[measured] Ta (A15 (beta-W type), Pm-3n, 8 atoms per cell, 293 K, powder X-ray diffraction): unit cell volume = 148.5 Å³
[measured] CsThCuS3 (Cmcm, 24 atoms per cell, single crystal, single-crystal X-ray diffraction): unit cell volume = 658.9 Å³
[measured] Ca2CuO2Cl2 (I4/mmm, Z = 2, single crystal, 293 K, single-crystal X-ray diffraction): unit cell volume = 224.9 Å³
[measured] MnO2 (P42/mnm, Z = 2, diffraction): unit cell volume = 55.79 Å³
[measured] Sr2CoWO6 (I4/m, Z = 2, 295 K, synchrotron X-ray and neutron powder diffraction): unit cell volume = 248.6 Å³
[measured] Cd4As2I3 (Pa-3, 72 atoms per cell, diffraction): unit cell volume = 2193 Å³
[measured] Bi2Sr2Ca2Cu3O10 (2223, I4/mmm, 38 atoms per cell, ceramic, 298 K, Pb partly substituted for Bi, X-ray diffraction): unit cell volume = 541.1 Å³
[measured] Nb3Ir (A15, Pm-3n, 8 atoms per cell): unit cell volume = 135.4 Å³